First-principles data

Crystal, Symmetry, observed, Method, Result
InS, P6̄m2, InS (Pnnm): volume = 23.29 Å³/atom (diffraction), MACE-MPA-0+D3(BJ) (machine-learned potential), volume 27.0 Å³ per atom
Ta2RuPt, I4/mmm, -, PBEsol, density of states within about 0.2 eV of the Fermi level 0.662 states/eV per atom; mean Fermi velocity 5.721 10⁵ m/s; shear modulus (Hill average) 94.64 GPa; Young's modulus (Hill average) 254.4 GPa; elastic constant C11 327.8 GPa; elastic constant C12 266.2 GPa